Computed values

crystal; space group; case; functional; remark; result; measured
SiB2O5; Pnn2; non-spin-polarized; DFT-PBE; -; "density 1.73 g/cc; atomization energy per atom 6.58 eV per atom"; -
ThCl4; I41/amd; -; r²SCAN+rVV10; -; ΔEf -2.58 eV per atom; formation enthalpy = -1191 kJ/mol, or -2.469 eV/atom (298 K)
Mg3BaCsP3; P4/nmm; -; LAK; -; net magnetization 0.00 μ_B/atom; -
B2 CdCa; Pm-3m; -; DFT-PBE; -; "DOS near EF (about ±0.2 eV) 0.673 states/eV per atom; Fermi velocity averaged over the Fermi surface 6.928 10⁵ m/s; polycrystalline shear modulus in the Voigt-Reuss-Hill approximation 18.80 GPa; Hill-averaged Young's modulus 47.18 GPa; elastic constant C11 45.33 GPa; elastic constant C12 25.47 GPa"; -
BeGeN2; Pmc21; -; DFT-r2SCAN; -; "mh* along the heaviest direction 1.98 m₀; energy separation between the highest and second-highest valence bands at the VBM k-point 0.11 eV; minimum energy separation to the next conduction band for states near the CBM 1.22 eV; minimum energy spacing between the highest and second-highest valence bands near the band edge 0.04 eV"; -
Zn2Ir5B2As; P4/mbm; -; a learned potential, quasi-harmonic to first order, on a structure that the potential relaxed and DFT didn't; -; "average linear thermal expansion coefficient at 300 K (machine-learning potential) 9.6 ppm/°C; average coefficient of linear thermal expansion between 300 and 1000 K from a machine-learned interatomic potential 10.2 ppm/°C; MLIP-predicted mode-averaged Gruneisen parameter at T = 300 K 2.46; (∂P/∂T)_V at 300 K from a machine-learned interatomic potential 7.11 MPa/K; axial thermal expansivity along a at T = 300 K using a machine-learned force field 7.3 ppm/°C; linear thermal expansion coefficient along the b axis at 300 K from a machine-learned potential 7.3 ppm/°C"; -
ordered PbTe0.5S0.5; R-3m; (11-20) face, film thickness 4.4 Å; HSEsol; -; theoretical E_gap 2.11 eV; -
Ru4Ti3Sc; Im-3m; -; PET-OMAD-S (machine-learned potential); -; "S-wave velocity of the polycrystalline material 3.255 km/s; elastic-constant Debye temperature TD 444.0 K"; -
Tl2Te3; I41md; -; DFT-r2SCAN; -; "density 5.91 g/cc; atomization energy per atom 2.28 eV per atom"; Tl2Te3 (monoclinic, Cc): density = 7.988 g/cm³ (X-ray density, X-ray diffraction)
Ca2Ba3Sb3; P63/mcm; -; DFT-PBE; -; "site magnetic moment (max.) 0.07 Bohr magnetons; μ0M 0.04 T; magnitude of the spin polarisation P at the Fermi energy 72 %; energetic preference for ferromagnetism over the lowest-lying alternative ordering 42 meV per magnetic atom"; -
Li12Ba4La; Pmm2; -; DFT-r2SCAN; -; theoretical E_gap 0.00 eV; -
NbNaSe2; P63/mmc; -; r²SCAN+rVV10; -; volume per atom 20.1 Å³ per atom; volume = 20.10 Å³/atom (diffraction)
Li6O2(O2); C2/m; temperature: 300; Boltzmann equation in PET-MAD, on a structure that the potential relaxed and DFT didn't; -; "MLIP-BTE ⟨κ_lat⟩ at 300 K 7.37 W/m-K; largest principal value of the lattice thermal conductivity tensor at 300 K (machine learning interatomic potential, phonon BTE) 8.60 W/m-K; smallest eigenvalue of κ_lat (ML potential, phonon BTE, T = 300 K) 5.44 W/m-K; κL,max/κL,min at 300 K (MLIP, BTE) 1.58; orientation-averaged phonon thermal conductivity at 300 K excluding phonon-isotope scattering (BTE with MLIP force constants) 7.43 W/m-K; phonon ⟨Γ/ω⟩ at 300 K (MLIP, BTE) 3.6 %"; -
ZrSiO4; F-43m; -; GW (G₀W₀@PBE); -; theoretical Eg (direct) 6.918 eV; -
Al3GaBa; I4mm; wavelength: 250, thickness: 10; PBEsol, for the best-conducting or the mean polarisation; above a zero of ε1 at 1.19 eV that is too damped to count; lowest plasmon excitation energy (polarization-averaged or polarized along the best-conducting direction) 11.71 eV; -
CuIn2; P-3m1; -; DFT-r2SCAN; doubtful; Fermi velocity averaged over the Fermi surface 11.14 10⁵ m/s; -
Zr4C3N; R-3m; boron dopant on a nitrogen site (B_N), sublattice concentration 1/4; DFT-PBEsol; -; ΔE_sub 3.01 eV; -
ZnSr2N2; I4/mmm; -; r²SCAN+rVV10; -; "energy separation between the highest and second-highest valence bands at the VBM k-point 0.00 eV; minimum energy separation to the next conduction band for states near the CBM 1.31 eV; minimum energy spacing between the highest and second-highest valence bands near the band edge 0.00 eV; limited electron DOS mass 0.51 m₀"; -
alpha-Pt2Si; -; -; DFT-r2SCAN; -; net magnetization 0.00 μ_B/atom; -
B1 CaO; -; (001)-plane biaxial strain: +1.2%; PET-MAD-S 1.6 (machine-learned potential); -; "total energy per atom referenced to zero strain 2.868 meV/atom; mean in-plane stress (negative in compression) 2.699 GPa"; -
ordered Ge0.25Si0.75; P3m1; -; DFT-PBEsol; without LO-TO splitting; highest-frequency Γ mode without LO–TO splitting 490 cm-1; Ge0.25Si0.75 (diamond-type random alloy, Fd-3m): highest zone-centre phonon = 502 cm⁻¹ (film, 300 K, Raman scattering)
wurtzite GaN; P63mc; -3% uniaxial strain along [0001], other dimensions held; DFT-PBEsol; -; theoretical Eg (direct) 2.065 eV; unstrained GaN (P63mc): band gap = 3.39 eV (bulk)
BeB2O4; I-4; non-spin-polarized; DFT-r2SCAN; -; volume per atom 6.9 Å³ per atom; -
In4AsN3; P-43m; -; DFT-PBEsol; -; "isotropic aggregate VP 4.817 km/s; S-wave velocity of the polycrystalline material 2.357 km/s; elastic-constant Debye temperature TD 299.6 K"; -
α-Ga2O3; -; -; DFT-PBEsol; -; "lattice parameter a 5.006 Å; lattice constant c 13.46 Å; density 6.394 g/cc; average nearest-neighbor distance 1.932 Å"; a = 4.979, c = 13.429 Å (α (corundum type), 297 K, X-ray diffraction), density = 6.44 g/cm³ (α, X-ray density)
NaInGe2O6; C2/c; -; DFT-r2SCAN; -; low-frequency dielectric constant 8.4; -
IrRhBa2N2; P42/mnm; -; r²SCAN+rVV10; -; theoretical E_gap 0.00 eV; -
PbYb3B; Pm-3m; -; DFT-r2SCAN; -; net magnetization 0.30 μ_B/atom; -
MoWC; R3m; -; SevenNet-l3i5 (machine-learned potential); without LO-TO splitting; highest-frequency Γ mode without LO–TO splitting 509 cm-1; -
Co3Ni3O8; Pmm2; -; r²SCAN+U; -; volume per atom 10.2 Å³ per atom; -
ZrB12; Fm-3m; -; r²SCAN, from the Fermi surface; -; average unscreened plasma frequency 6.67 eV; plasma energy = 5.5 eV (25 K, fit to reflectivity and ellipsometry)
RuFeBa2O6; Fm-3m; double counting: following, kelvin: 600; PBEsol+DMFT at 600 K, paramagnetic; -; "paramagnetic DFT+DMFT gap 1.1 eV; largest long-lived local moment along one axis in paramagnetic DMFT 4.6 Bohr magnetons; highest DMFT-calculated instantaneous local moment along the quantization axis 4.68 Bohr magnetons"; -